{"formula": "Sn2Ga2S5", "sg": "Pna21", "xc": "B3LYP", "formation enthalpy [eV atom⁻¹]": -0.68}
{"formula": "Ta2Ca2O7", "sg": "Fd-3m", "xc": "HSE06", "calculated bandgap [eV]": 3.79}
{"formula": "SrXe3F18P2", "sg": "C2/m", "xc": "r2SCAN+rVV10", "energy above the convex hull [meV/atom]": 0.0, "atomization energy per atom [eV atom⁻¹]": 3.30, "density [g cm⁻³]": 3.92, "formation energy with SOC [eV atom⁻¹]": -2.270}
{"formula": "Sn4Ga3AgSr2", "sg": "P-4m2", "xc": "r²SCAN", "density of electronic states at εF [per eV per atom]": 0.28}
{"formula": "W6PCl17", "sg": "Imm2", "case": "neutral V_Cl (site 6 of 8), calculated in a cell of 24 atoms", "xc": "HSE06", "total spin moment per cell [Bohr magnetons]": 1, "highest spin magnetic moment among all atomic sites [Bohr magnetons]": 0.738}
{"formula": "MnCoSi4", "sg": "P4/mmm", "xc": "r²SCAN", "atomic volume [Å³/atom]": 12.4}
{"formula": "TiCa4N4", "sg": "P-1", "case": "Li_Ca, most favourable growth environment for this defect, position 2i, (x, y, z) = (0.26, 0.77, 0.52)", "xc": "r2SCAN with HSE06 band edges", "remark": "further charges may be stable", "E_form at the VBM (q = +1) [eV]": 1.62, "E_form at the VBM (q = 0) [eV]": 1.89, "E_form at the VBM (q = -1) [eV]": 2.31}
{"formula": "Cs4SrSn3Se9", "sg": "R3", "xc": "r2SCAN+rVV10", "atomic volume [Å³/atom]": 35.0, "experiment": "volume 34.71 Å³/atom (293 K, diffraction)"}
{"formula": "Zn2P2O7", "sg": "C2/c", "xc": "r²SCAN", "formation enthalpy [eV atom⁻¹]": -2.18, "experiment": "formation enthalpy -600 kcal/mol (single crystal, 298.15 K)"}
{"formula": "NpGa2InCl6", "sg": "R3", "xc": "r2SCAN+rVV10", "spontaneous magnetization [T]": 0.16}
{"formula": "PbFe3(P2O7)2", "sg": "P21/c", "xc": "r2SCAN+U", "hydrostatic pressure coefficient of the energy gap [meV/GPa]": -15.8, "calculated volumetric deformation potential of the energy gap [eV]": 1.51, "calculated direct-gap volume deformation potential aV [eV]": 1.33, "d(log moment)/d(log volume)": 0.01, "modulus of hydrostatic compression [GPa]": 95.6}
{"formula": "Ta3SiC", "sg": "Cmcm", "xc": "r²SCAN", "avg. Bader vol. (Ta) [Å^3]": 14.0, "avg. Bader vol. (Si) [Å^3]": 17.5, "avg. Bader vol. (C) [Å^3]": 11.2}
{"formula": "Ti4Ag3Co", "sg": "C222", "xc": "r²SCAN", "reflectivity at 589 nm [%]": 57.65, "RI at 589 nm": 3.038, "589 nm extinction coefficient": 3.520, "RI at 193 nm": 1.447, "193 nm extinction coefficient": 2.033}
{"formula": "KRbGeF6", "sg": "P312", "xc": "HSE06", "calculated smallest direct gap [eV]": 8.184}
{"formula": "Ra2ZnGe2O7", "sg": "P-421m", "xc": "r²SCAN", "shortest Ge–O bond length [Å]": 1.72, "shortest Zn–O bond length [Å]": 1.98, "shortest Ra–O bond length [Å]": 2.72}
{"formula": "PtInSi2", "sg": "P1", "xc": "r²SCAN", "atomic volume [Å³/atom]": 19.8}